With DFT (r2SCAN), we obtain for NbNi3 (space group Pmmn) a formation energy of -0.3 eV/atom. In experiments on NbNi3 (Pmmn), the formation enthalpy is -130 kJ/mol (by calorimetry).